Simulation summary

Task: estimate the r2SCAN+rVV10 result for Rb2ThBr4Cl2 (space group C2/m).
Answer: Cl-site Vzz -1.02 ×10²¹ V/m², EFG asymmetry (Cl) 0.44, magnitude of the Cl quadrupole coupling constant 2.02 MHz and highest nuclear quadrupole resonance frequency of chlorine 1.04 MHz

Task: estimate the r2SCAN result for Sr5(BO3)3F (space group Pnma).
Answer: electron Fröhlich parameter αe 3.22, electron polaron stabilization energy 164 meV, electron polaron mass 1.1 m_e, αh 18.5 and mean longitudinal optical phonon energy 49 meV

Experiment gives Zn3WN4 (Pmn21) a band gap of 4.0 eV (powder, diffuse reflectance).
Q: What does HSE06+D3 give for Zn3WN4 (space group Pmn2_1)?
A: The computed VBM–CBM gap is 3.96 eV.

Task: estimate the r2SCAN+SOC result for Mn3PtAs (space group P-4m2).
Answer: net magnetization 0.00 μB/atom

Q: What does r2SCAN give for La3Pt2Al9 (space group Immm)?
A: The absorption cross section per unit volume of a small sphere in water from 400 to 700 nm is 14 μm²/μm³ and the absorption cross section per unit volume of a small sphere in water from 700 to 1350 nm is 4.3 μm²/μm³.

Q: What does r2SCAN give for Y5ScS6 (space group C2/m)?
A: The elastic shear modulus is 49.1 GPa, the E is 127 GPa, the transverse contraction ratio is 0.29, the mass per unit volume is 4.59 g/cc, the bulk modulus is 100 GPa and the A^U is 2.5.

Q: What does r2SCAN give for Zr4C2O (space group C2/m)?
A: The Drude plasma frequency is 3.20 eV, the root-mean-square Fermi velocity is 4.01 ×10⁵ m/s, the ρλ is 21.1 ×10⁻¹⁶ Ω m², the minimum plasma frequency is 2.47 eV, the largest intraband plasma frequency is 3.64 eV and the best-axis ρλ is 16.7 ×10⁻¹⁶ Ω m².

Q: What does r2SCAN give for MnCo3 (space group I4/mmm)?
A: The Fermi-level DOS projected onto Mn 3d orbitals (per eV per Mn atom) is 0.38 and the Fermi-level DOS projected onto Co 3d orbitals (per eV per Co atom) is 0.56.